{"compound": "Br3ClGe", "space_group": "Pmn21, orthorhombic", "method": "HSE", "calculated band gap [eV]": 4.37}
{"compound": "RuSi", "space_group": "R-3m, rhombohedral", "method": "MS2", "calculated band gap [eV]": 0.00, "measured": "RuSi (P213): band gap 0.31 eV (activated resistivity)"}